PbTi2O5 in Pmmn, neutral O vacancy (2-fold site), 32-atom cell by HSE06 => calculated largest gap near EF 2.117 eV, calculated E_LUMO − E_HOMO 1.521 eV
Hf4S2Se5Te in Pm, neutral tellurium vacancy (V_Te), 48-atom simulation cell by rMS-RPBEl (remark: doubtful) => calculated largest gap near EF 0.581 eV
Ba3Y4O9 in R3, yttrium-site gold (Au_Y) (site 4 of 4), with 25% gold by HSE06 (remark: doubtful) => calculated largest gap near EF 2.204 eV; vs expt.: undoped Ba3Y4O9 (R3): band gap = 5.59 eV (powder, diffuse reflectance)
cadmium silicon diphosphide chalcopyrite by r²SCAN+rVV10+SOC => calculated largest gap near EF 1.558 eV, calculated E_LUMO − E_HOMO 1.558 eV; vs expt.: band gap = 2.21 eV (chalcopyrite, 300 K, pseudodirect, undoped)
ScInO3 in R3 by HSE06 => calculated largest gap near EF 4.668 eV, calculated E_LUMO − E_HOMO 4.668 eV
Ba2CaPd3O6 in Fmmm by RS-DDH => calculated largest gap near EF 3.398 eV, calculated E_LUMO − E_HOMO 3.398 eV
KYIn2I6 in R3, Br substituting for I (2-fold site), 1 in 18 by r²SCAN0 => calculated largest gap near EF 4.287 eV, calculated E_LUMO − E_HOMO 4.287 eV
AlAsO4 in Cmmm, F substituting for O (next to 2 Al and 1 As), 1 in 32 by PBEsol => calculated largest gap near EF 1.056 eV, calculated E_LUMO − E_HOMO 0.000 eV
BaGa4O7 in C2/c, neutral oxygen vacancy (V_O) (site 4 of 4), 24-atom simulation cell by N12-SX => calculated largest gap near EF 3.736 eV, calculated E_LUMO − E_HOMO 3.736 eV
copper zinc silicon selenide in Pmn2_1, selenium-site iodine (I_Se) (site 3 of 3), substituted fraction x = 1/16 by WC => calculated largest gap near EF 0.309 eV, calculated E_LUMO − E_HOMO 0.000 eV; vs expt.: Cu2ZnSiSe4 (Pmn21): band gap = 2.35 eV (roughly, a direct gap, at room temperature, by electrolyte electroreflectance, on a single crystal)
Sc2Ni2O7 in Fd-3m, scandium-site dysprosium (Dy_Sc), substituted fraction x = 1/8 by HSE06 (remark: doubtful) => calculated largest gap near EF 1.277 eV
W2Se3Te in P-6m2 by TM => calculated largest gap near EF 0.835 eV, calculated E_LUMO − E_HOMO 0.835 eV
SnSi4 in Imma, neutral interstitial silicon (Si_i), 50-atom simulation cell by HSE06 (remark: doubtful: the moment doesn't fit the electron count, so bands are partly filled on this k-mesh) => calculated largest gap near EF 0.279 eV, calculated E_LUMO − E_HOMO 0.000 eV, total spin moment ms of the cell 0.999 μB, maximum site-projected spin moment 0.120 μB
cinnabar-type mercury(II) selenide in P3_221 by HSE06 => calculated largest gap near EF 1.803 eV, calculated E_LUMO − E_HOMO 1.803 eV; vs expt.: HgSe (F-43m): band gap = 0.0 eV (zero-gap material)
monoclinic disilver carbonate, carbon-site selenium (Se_C), with 12.5% selenium by TASK => calculated largest gap near EF 1.501 eV, calculated E_LUMO − E_HOMO 1.501 eV; vs expt.: undoped Ag2CO3 (monoclinic, P21/m): band gap = 2.5 eV
RbCuO2 in C2/c, K substituting for Rb, 1 in 8 by DSH => calculated largest gap near EF 5.460 eV, calculated E_LUMO − E_HOMO 5.460 eV